Computed values

[r²SCAN] Y3ZnAl3Ge2 [P-62m]: energy above hull = 7 meV/atom, cohesive energy = 4.28 eV/atom, states at Fermi level = 0.34 per eV per atom, unenhanced Sommerfeld coefficient = 7.29 mJ/(mol K²), density = 5.16 g/cm³
[PBEsol+DMFT] Ni4La2Sb2CN [C2/m]: electronic heat capacity coefficient γ = 20.97 mJ/(mol K²)
[r2SCAN+U] CrLa2SbO7 [Imma]: isochoric heat capacity (50 K) = 31 J/(mol K), isochoric heat capacity (100 K) = 86 J/(mol K), isochoric heat capacity (200 K) = 172 J/(mol K), isochoric heat capacity (298 K) = 216 J/(mol K), isochoric heat capacity (600 K) = 256 J/(mol K), isochoric heat capacity (1000 K) = 267 J/(mol K)
[r²SCAN] SnAg6Sb [Pmm2]: energy above hull = 36 meV/atom, cohesive energy = 2.85 eV/atom, states at Fermi level = 0.22 per eV per atom, unenhanced Sommerfeld coefficient = 4.08 mJ/(mol K²), density = 9.63 g/cm³, formation energy with spin-orbit coupling = 0.033 eV/atom
[r²SCAN] InRh2Ca6 [Immm]: energy above hull = 9 meV/atom, cohesive energy = 3.26 eV/atom, states at Fermi level = 0.30 per eV per atom, unenhanced Sommerfeld coefficient = 6.39 mJ/(mol K²), density = 3.68 g/cm³
[r²SCAN] InZn2La3 [Cmmm]: energy above hull = 35 meV/atom, cohesive energy = 3.27 eV/atom, states at Fermi level = 1.16 per eV per atom, unenhanced Sommerfeld coefficient = 16.38 mJ/(mol K²), density = 6.51 g/cm³
[PBEsol+DMFT] B20 manganese silicide (MnSi), +1.5% uniaxial strain along [001]: electronic heat capacity coefficient γ = 11.062 mJ/(mol K²) [experiment: unstrained MnSi (P213): Sommerfeld coefficient = 38 mJ/(mol K²) (early sample of moderate quality, heat capacity)]
[r²SCAN] scandium(III) tellurite (Sc2(TeO3)3) [P63/m]: isochoric heat capacity (50 K) = 60 J/(mol K), isochoric heat capacity (100 K) = 130 J/(mol K), isochoric heat capacity (200 K) = 221 J/(mol K), isochoric heat capacity (298 K) = 269 J/(mol K), isochoric heat capacity (600 K) = 322 J/(mol K), isochoric heat capacity (1000 K) = 339 J/(mol K)
[r2SCAN+DMFT at 600 K with a fixed double counting, paramagnetic] TaReSi [Ima2]: paramagnet's gap by DMFT = 0.0 eV, mass enhancement by DMFT = 1.07, electronic heat capacity coefficient γ by DMFT, per formula unit = 1.6 mJ/(mol K²), instantaneous local moment by DMFT = 1.661 μB, lasting local moment by DMFT = 0.06 μB [experiment: band gap = 0 eV (a metal, no gap), Sommerfeld coefficient = 5.37 mJ/(mol K²) (below 15 K, from the heat capacity, on a polycrystal)]
[a learned potential, harmonic, on a structure that the potential relaxed and DFT didn't] RbGdTi2O6 [Cmc21]: ratio of the lowest phonon gap's upper edge to its lower (1 if there is no gap) by a learned potential = 1, zero-point energy by a learned potential = 63.4 meV per atom, vibrational entropy at 298 K by a learned potential = 200 J/(mol K)
[r2SCAN, harmonic] Ba3Sr3Au4Al4O10 [R3], element: Au: ratio of the lowest phonon gap's upper edge to its lower (1 if there is no gap) by r2SCAN = 1.02, zero-point energy by r2SCAN = 53.8 meV per atom, vibrational entropy at 298 K by r2SCAN = 710 J/(mol K), mean frequency of Au's vibrations by r2SCAN = 53 cm⁻¹, mean force constant of Au by r2SCAN = 39 N/m, root-mean-square displacement of Au along one axis at 0 K by r2SCAN = 0.0434 Å
[r²SCAN] Rh2WV5 [Amm2]: energy above hull = 78 meV/atom, cohesive energy = 5.53 eV/atom, states at Fermi level = 0.93 per eV per atom, unenhanced Sommerfeld coefficient = 17.52 mJ/(mol K²), density = 9.81 g/cm³, formation energy with spin-orbit coupling = -0.250 eV/atom
[r²SCAN] PtMgCa [Pnma]: energy above hull = 0.0 meV/atom, cohesive energy = 4.03 eV/atom, states at Fermi level = 0.34 per eV per atom, unenhanced Sommerfeld coefficient = 2.37 mJ/(mol K²), density = 6.64 g/cm³, formation energy with spin-orbit coupling = -0.838 eV/atom
[r²SCAN] Cr5VGe2 [P-4m2]: cohesive energy = 3.76 eV/atom, states at Fermi level = 0.67 per eV per atom, unenhanced Sommerfeld coefficient = 12.64 mJ/(mol K²), density = 7.89 g/cm³
[r2SCAN+rVV10] AsS2 [P-1]: vibrational entropy (50 K) = 13.2 J/(mol K), vibrational entropy (100 K) = 34.5 J/(mol K), vibrational entropy (200 K) = 70.2 J/(mol K), vibrational entropy (298 K) = 96.0 J/(mol K), vibrational entropy (600 K) = 145.2 J/(mol K), vibrational entropy (1000 K) = 183.0 J/(mol K)
[r²SCAN] Ba12Cl5F19 [P-62m]: isochoric heat capacity (50 K) = 274 J/(mol K), isochoric heat capacity (100 K) = 565 J/(mol K), isochoric heat capacity (200 K) = 781 J/(mol K), isochoric heat capacity (298 K) = 842 J/(mol K), isochoric heat capacity (600 K) = 882 J/(mol K), isochoric heat capacity (1000 K) = 893 J/(mol K)
[PBEsol+DMFT] MgNiP [I4/mmm]: electronic heat capacity coefficient γ = 1.728 mJ/(mol K²)
[r2SCAN+rVV10] La4SbSeS2 [P2/m]: energy above hull = 28 meV/atom, cohesive energy = 5.73 eV/atom, states at Fermi level = 0.44 per eV per atom, unenhanced Sommerfeld coefficient = 8.32 mJ/(mol K²), density = 6.02 g/cm³, formation energy with spin-orbit coupling = -2.159 eV/atom
[r²SCAN] Pd2SbTe [P-6m2]: energy above hull = 7 meV/atom, cohesive energy = 3.65 eV/atom, states at Fermi level = 0.49 per eV per atom, unenhanced Sommerfeld coefficient = 4.56 mJ/(mol K²), density = 9.03 g/cm³, formation energy with spin-orbit coupling = -0.390 eV/atom
[r²SCAN] MgAl2 [P63/mmc]: energy above hull = 0.0 meV/atom, cohesive energy = 2.98 eV/atom, states at Fermi level = 0.37 per eV per atom, unenhanced Sommerfeld coefficient = 2.61 mJ/(mol K²), density = 2.36 g/cm³
[r²SCAN] Pd6HfTe [P4/mmm]: energy above hull = 57 meV/atom, cohesive energy = 4.69 eV/atom, states at Fermi level = 0.54 per eV per atom, unenhanced Sommerfeld coefficient = 10.24 mJ/(mol K²), density = 12 g/cm³, formation energy with spin-orbit coupling = -0.534 eV/atom
[PBEsol+DMFT] Cr3NbC4 [Pm-3m], -3% biaxial strain in the (001) plane, other dimensions held: electronic heat capacity coefficient γ = 27.552 mJ/(mol K²)
[r²SCAN] Al5La [Cmmm]: energy above hull = 164 meV/atom, cohesive energy = 3.81 eV/atom, states at Fermi level = 0.30 per eV per atom, unenhanced Sommerfeld coefficient = 4.26 mJ/(mol K²), density = 3.78 g/cm³
[r²SCAN] Al4ZnPd3Y2 [P-4m2]: energy above hull = 58 meV/atom, cohesive energy = 4.42 eV/atom, states at Fermi level = 0.62 per eV per atom, unenhanced Sommerfeld coefficient = 14.5 mJ/(mol K²), density = 6.04 g/cm³
[r²SCAN] AlPt5Nb [P4/mmm]: energy above hull = 12 meV/atom, cohesive energy = 6.28 eV/atom, states at Fermi level = 0.22 per eV per atom, unenhanced Sommerfeld coefficient = 3.64 mJ/(mol K²), density = 16.4 g/cm³, formation energy with spin-orbit coupling = -0.756 eV/atom
[PBEsol+DMFT] Ti2P [Pnma]: electronic heat capacity coefficient γ = 8.289 mJ/(mol K²)
[r2SCAN+rVV10] EuLu2Te4 [P2/m]: energy above hull = 18 meV/atom, cohesive energy = 4.74 eV/atom, states at Fermi level = 0.12 per eV per atom, unenhanced Sommerfeld coefficient = 2.03 mJ/(mol K²), density = 7.06 g/cm³, formation energy with spin-orbit coupling = -1.647 eV/atom
[r²SCAN] W7V [R-3m]: energy above hull = 0.0 meV/atom, cohesive energy = 7.61 eV/atom, states at Fermi level = 0.38 per eV per atom, unenhanced Sommerfeld coefficient = 7.20 mJ/(mol K²), density = 17.83 g/cm³, formation energy with spin-orbit coupling = -0.049 eV/atom
[GGA-PBEsol] AgY [Pm-3m]: mean linear thermal expansion coefficient at 300 K = 12.75 10⁻⁶/K, mean Grüneisen parameter at 300 K = 1.608, heat capacity at constant pressure at 300 K = 50.82 J/(mol K), entropy at 298.15 K = 94.60 J/(mol K)
[r2SCAN, harmonic, at constant volume] Ti3OsIr [P4mm]: harmonic heat capacity at 298 K by r2SCAN = 113.5 J/(mol K)
[PBEsol+DMFT] Mo3Pb [Pm-3n]: electronic heat capacity coefficient γ = 7.160 mJ/(mol K²)
[r²SCAN] Pd3RhAs8 [R-3]: energy above hull = 17 meV/atom, cohesive energy = 3.77 eV/atom, states at Fermi level = 0.37 per eV per atom, unenhanced Sommerfeld coefficient = 10.3 mJ/(mol K²), density = 7.83 g/cm³